Computed values

| formula | symmetry | system | theory | remark | result | observed |
|---|---|---|---|---|---|---|
| BiWO$_{4}$F | #12 | - | HSE06 | - | calculated band gap 5.38 eV | - |
| TaMnIrAl | #216 | - | r2SCAN | - | static k value 46.7 | - |
| Ba$_{3}$Si$_{2}$P$_{4}$ | #15 | - | HSE06 with spin–orbit coupling | - | intrinsic Seebeck coefficient at 600 K with DOS scattering -985 μV K⁻¹; intrinsic Seebeck coefficient at 900 K with DOS scattering -668 μV K⁻¹ | - |
| magnesium orthosilicate | #164 | - | r2SCAN | - | enthalpy of formation -3.01 eV/atom | Mg2SiO4 (Pnma): formation enthalpy -2174 kJ/mol (298 K) |
| B2 NiGa | #221 | - | r2SCAN | - | optical dielectric constant (real part, 633 nm) 1.9; imaginary part of the relative permittivity at 633 nm 9.4 | - |
| chalcopyrite lithium gallium telluride | #122 | - | r²SCAN+rVV10 | - | bulk elastic modulus 32 GPa | - |
| Cs$_{2}$PtC$_{2}$ | #164 | - | r²SCAN shifted to the HSE06 gap with spin–orbit coupling | - | RI (long-wavelength limit) 2.47; electronic contribution to the dielectric constant 6.11; n(589 nm) 3.54; Δn(λ → ∞) 1.271; birefringence at 589 nm 3.231; energy at which direct absorption first reaches 1 per micrometre 1.68 eV | - |
| Ti$_{2}$PdGe$_{2}$ | #12 | - | r2SCAN | - | 4p-projected electron count per Ge site in the occupied bands 3.1; E$_{F}$-referenced center of mass of the occupied Ge 4p partial DOS -3.71 eV | - |
| Mg$_{2}$Mo$_{4}$NiRh$_{5}$ | #139 | - | PBEsol | - | volume per atom 14.2 Å^3/atom | - |
| Ca$_{2}$MgF$_{6}$ | #136 | - | r2SCAN | - | second-order elastic constant C$_{11}$ 99.6 GPa; second-order elastic constant C$_{12}$ 76.7 GPa; second-order elastic constant C$_{13}$ 56.4 GPa; second-order elastic constant C$_{33}$ 159 GPa; second-order elastic constant C$_{44}$ 26.7 GPa; second-order elastic constant C$_{66}$ 76.9 GPa | - |
| Ba$_{6}$Ca$_{6}$Mg(CO$_{3}$)$_{13}$ | #146 | - | r2SCAN | - | avg. Bader charge (Ba) 1.68 e; avg. Bader charge (Ca) 1.67 e; avg. Bader charge (Mg) 1.79 e; avg. Bader charge (C) 2.35 e; avg. Bader charge (O) -1.35 e | - |
| YAgSi | P-62m | (10-10) surface, ending in half a plane of YAgSi over Ag | r2SCAN | - | outward displacement of the outermost Y atoms relative to the slab centre -0.12 angstrom; outward displacement of the outermost Ag atoms relative to the slab centre -0.30 angstrom; outward displacement of the outermost Si atoms relative to the slab centre 0.00 angstrom | - |
| Na2LiBe2F7 | P-421m | - | r2SCAN | - | Fröhlich coupling constant α for electrons 5.99; hole Fröhlich parameter α$_{h}$ 20.4; average LO phonon energy 46 meV | - |
| orthorhombic bismuth selenide | #62 | under uniaxial strain of +0.75% in the [010] direction | r2SCAN | - | average electron effective mass 0.32 m₀ | unstrained Bi2Se3 (trigonal, R-3m): electron mass 0.15 m_e (density-of-states) |
| tungsten dinitride | #181 | - | r2SCAN | - | mean W Bader volume 13.5 Å^3; mean N Bader volume 22.6 Å^3 | - |
| film of Ag$_{3}$Sn(001) on Sm(0001) | - | - | r²SCAN+rVV10 | - | work of separation W$_{sep}$ 2.38 J/m2; minimum interfacial distance 3.05 angstrom; ΔΦ (Ag$_{3}$Sn relative to Sm) 1.00 eV | - |
| Cu$_{3}$FePdNi$_{3}$ | #99 | - | EAM (force field) | without LO-TO splitting | highest-frequency Γ mode without LO–TO splitting 288 cm⁻¹ | - |
| γ-aluminum hydride | - | - | r2SCAN | - | energy separation between the two highest valence bands 0.00 eV | - |
| ZrSnGe$_{2}$ | #194 | - | r2SCAN | - | magnetization M 0.00 μB per atom | - |
| ScMgSn | #62 | tin-119 Mössbauer spectra | r2SCAN | - | Sn Mössbauer shift δ (w.r.t. CaSnO$_{3}$ or SnO$_{2}$) 1.78 mm/s; Sn quadrupole splitting -0.77 mm/s; EFG V$_{zz}$ (Sn) 9.22 ×10²¹ V/m²; η of the EFG at Sn 0.13 | - |
| Zn(0001) on Mo2C(110) (ζ-Fe2N structure) | - | - | r²SCAN+rVV10 | - | work of separation W$_{sep}$ 3.10 J/m2; effective work of adhesion min(W$_{sep}$, 2γ_metal) 1.15 J/m2; equilibrium contact angle 0 deg; interlayer distance at the interface 1.69 angstrom | - |
| Na$_{4}$CoAuO$_{5}$ | #63 | - | r²SCAN+U | - | bulk elastic modulus 70 GPa | - |
| BaNi$_{2}$Ge | #166 | (11$\bar{2}$0) surface plane, t$_{film}$ = 8.2 Å | vdW-DF | - | work function φ 2.24 eV | - |
| Na2NiFeF7 | Imma | - | r²SCAN+U | - | magnetization M 0.27 μB per atom | saturation moment per atom 0.136 μB (weberite type) |
| Cr3N2 | I4/mmm | - | r2SCAN | - | avg. Im ε$_{inter}$ for λ from 800 to 2500 nm 25 | - |
| ScHf2Sn2 | P4/mbm | - | r2SCAN | - | d$_{NN}$(Hf–Sn) 2.90 angstrom; d$_{NN}$(Sc–Sn) 2.94 angstrom | - |
| Cu$_{3}$VS$_{3}$ | #1 | - | a learned potential, on a structure that the potential relaxed and DFT didn't | - | V$_{MLIP}$ (MLIP-relaxed geometry, not DFT-relaxed) 15.22 Å^3/atom; MLIP formation energy (MLIP-relaxed structure, no DFT relaxation) -0.489 eV/atom; MLP-predicted formation energy with respect to competing phases for a structure relaxed by the MLP only, without DFT 109 meV/atom | - |
| titanyl sulfate | #62 | - | r2SCAN | - | energy separation between the two highest valence bands 0.00 eV | - |
| Ti$_{4}$Ni$_{3}$Cu | #47 | - | PBEsol | - | electronic density of states near the Fermi level (within about 0.2 eV) 1.333 states/eV per atom | - |
| triclinic CuWO4 | P-1 | - | vdW-DF-cx | - | calculated band gap 0.35 eV | band gap 2.3 eV (triclinic, wolframite-related, 300 K, optical absorption) |
| Y2Ni3Ru | R-3m | 99Ru Mössbauer spectrum | r2SCAN | - | Ru isomer shift δ (vs. Ru metal) 0.10 mm/s; ruthenium nuclear quadrupole coupling e²Qq -0.55 mm/s; EFG V$_{zz}$ (Ru) -7.13 ×10²¹ V/m²; η of the EFG at Ru 0.00 | - |
| Sr$_{5}$Al$_{5}$Sn | #187 | - | r2SCAN | - | EFG V$_{zz}$ (Sn) 3.10 ×10²¹ V/m²; η of the EFG at Sn 0.00 | - |